Measured properties

formula	volume of the unit cell (measured) [Å³]
Sr(BeN)2 (I4/mcm, 20 atoms per cell, diffraction)	238.6
Nd3Ni2B2N3 (I4/mmm, Z = 2, 295 K, X-ray powder diffraction)	264.8
KV3Cu5O13 (P-1, 44 atoms per cell, diffraction)	532.2
Ge (Fd-3m, 8 atoms per cell, 298 K, diffraction)	181.1
MgSn4Ru (I4/mcm, 24 atoms per cell, diffraction)	509
K3Sc(PO4)2 (glaserite type, P-3m1, Z = 1)	194.8
K2Mo3O10 (C2/c, 60 atoms per cell, diffraction)	961
CoSi2 (CaF2 type, Fm-3m, 12 atoms per cell)	154.2
TiSe2 (C6 (CdI2 type), P-3m1, Z = 1, 298 K)	65.01
CsCd13 (Fm-3c, Z = 8)	2697
CaMoO4 (powellite, I41/a, 24 atoms per cell, synthetic, annealed at 1000 C)	312.1
C3H10ON10 (P-1, Z = 2, diffraction)	443.5